Simulation summary

Experiment gives Na3Ga(PO4)2 (P-1) a volume of 12.20 Å³/atom (293 K, diffraction). DFT (r2SCAN) predicts that Na3Ga(PO4)2 in P-1 has an atomic volume of 12.1 A^3/atom. DFT (r2SCAN) predicts that YNbRh2Sb2 in Pmn21 has a dE_g/dP of -0.8 meV/GPa, a calculated volumetric deformation potential of the energy gap of 0.11 eV, a calculated change in the smallest direct energy gap per unit volumetric strain of -0.97 eV and a bulk modulus under hydrostatic loading of 129 GPa. SCAN gives TaNbN2 in Imm2 (-3% biaxial strain in the (001) plane) (remark: doubtful: the gap is so narrow that the bands may be inverted) an average electron effective mass of 0.39 m_0. DFT (PBEsol) predicts that Sr3VO4 in P2/c has an atomic volume of 14.5 A^3/atom. r²SCAN+rVV10 gives amorphous Si13C76H11 (density 2.265 g/cm³) (remark: a learned potential made the glass) a scalar pressure P of -1.0 GPa. DFT (r2SCAN) gives La4RuCu in C2/c a real relative permittivity (n² − k²) at 633 nm of -5.5 and an imaginary relative permittivity (2nk) at 633 nm of 19. DFT (r2SCAN) gives FeB-type LaCu a bulk modulus of 53 GPa. DFT (PBEsol) gives niobium substituting for hafnium (Nb_Hf) in HfZr3WC5 in R3m (1 in 4) (remark: doubtful: the cells may differ in a second way, such as a distortion that only some of them made, so their differences needn't come from the stated change) a DOS within ~0.4 eV of E_F of 0.228 states/eV per atom. PBEsol+DMFT predicts that TiIrSi in Pnma (at 5 GPa) has a largest persistent d-electron local moment in the paramagnet of 0.161 μ_B, a max. instantaneous d moment of 1.603 μ_B and a quasiparticle mass enhancement 1/Z of 1.136. RPA@r²SCAN predicts that Sc2IrAg in P4/mmm has an enthalpy of formation of -0.68 eV/atom. PET-OMAD-S (machine-learned potential) predicts that Cd2SnHg3Te6 in Cm has a bulk modulus of 49 GPa. r²SCAN+rVV10 with HSE06 band edges predicts that hydrogen in an interstitial position (H_i) in tetradymite (Bi2Te2S) has a (+1/0) defect level above the top of the valence band of 0.78 eV and a (+1/0) defect level below the bottom of the conduction band of 0.00 eV.